Simulation summary

Calculations on orthorhombic AgBaTbTe3 in Cmcm, No. 63 with r2SCAN+rVV10 shifted to the HSE06 gap yield a zero-frequency electronic refractive index of 2.83, an optical dielectric constant of 7.99, a real part of the complex refractive index at 589 nm of 3.21, a birefringence in the long-wavelength limit of 0.070, a double refraction for 589 nm light of 0.025 and an energy at which direct absorption first reaches 1 per micrometre of 1.72 eV. Calculations on orthorhombic Bi2Sn2Y5 in Cmce, No. 64 with r2SCAN+rVV10 yield a μ_0M_s of 0.046 T and a P(EF) of 60 %. Calculations on orthorhombic magnesium silicon nitride with r2SCAN meta-GGA (remark: without LO-TO splitting) yield a highest Γ-point phonon frequency of 968 1/cm. Measurements on it find a highest zone-centre phonon of 1026 cm⁻¹ (wurtzite-derived orthorhombic, powder, Raman). Calculations on orthorhombic PrPt in Pnma, No. 62 with vdW-DF3-opt2 yield a unit-cell parameter a of 7.343 Å, a b-axis lattice constant of 4.606 Å and a c-axis length of 5.726 Å. Calculations on orthorhombic Ca3Co2Ge7 in Cmmm, No. 65 with r2SCAN meta-GGA yield a shortest Co–Ge distance of 2.30 Å and a shortest Ca–Ge distance of 2.99 Å. Calculations on PdSnS4 in C2/m with r2SCAN+rVV10 shifted to the HSE06 gap yield a zero-frequency electronic refractive index of 3.49, an optical dielectric constant of 12.2, a real part of the complex refractive index at 589 nm of 4.76, a birefringence in the long-wavelength limit of 0.272, a double refraction for 589 nm light of 0.435 and an energy at which direct absorption first reaches 1 per micrometre of 1.68 eV. Calculations on orthorhombic Pt3Sc2Zr in Cmmm, No. 65 with r2SCAN meta-GGA yield an optical dielectric constant (real part, 633 nm) of -6.7 and an imaginary part of the relative permittivity at 633 nm of 8.0. Calculations on n-type carriers in SC16 gallium(III) arsenide with r2SCAN with spin–orbit coupling (remark: The undoped crystal's own electrons and holes change the coefficient by 10 μV/K or more up to 10¹⁸ per cm³ at 300 K, up to 10¹⁹ at 600 K and up to 10¹⁹ at 900 K, and the second set's often at heavier doping and lower temperature too. Those values hang on the gap, and on giving electrons and holes the same relaxation time. r2SCAN can close a real gap) yield a Seebeck coefficient at 600 K and a carrier concentration of 1e+18 cm⁻³ of -82 μV/K, a Seebeck coefficient at 600 K and a carrier concentration of 1e+19 cm⁻³ of -118 μV/K and a Seebeck coefficient at 600 K and a carrier concentration of 1e+20 cm⁻³ of -129 μV/K. With r2SCAN+rVV10, we obtain for triclinic C20H16Cl4 in P-1, No. 2 an energy separation between the two highest valence bands of 0.00 eV. With HSE06 with spin–orbit coupling, we obtain for n-type carriers in hexagonal LiMnO4·3H2O in P63mc, No. 186 (remark: The electrons are so heavy that they may hop rather than move in bands, which the calculation assumes) a Seebeck coefficient at 300 K and a carrier concentration of 1e+18 cm⁻³ of -854 μV/K, a Seebeck coefficient at 300 K and a carrier concentration of 1e+19 cm⁻³ of -656 μV/K, a Seebeck coefficient at 300 K and a carrier concentration of 1e+20 cm⁻³ of -458 μV/K and a Seebeck coefficient at 300 K and a carrier concentration of 1e+21 cm⁻³ of -262 μV/K. Calculations on monoclinic CoMgP4W2 in P21/m, No. 11 with r2SCAN+rVV10 yield a formation energy per atom of -0.46 eV/atom. Calculations on hexagonal FeNb6Sn2 in P-62m, No. 189 with r2SCAN meta-GGA yield a 5p orbital population per Sn atom (occupied states) of 2.8 and an occupied Sn 5p band centre relative to EF of -3.25 eV.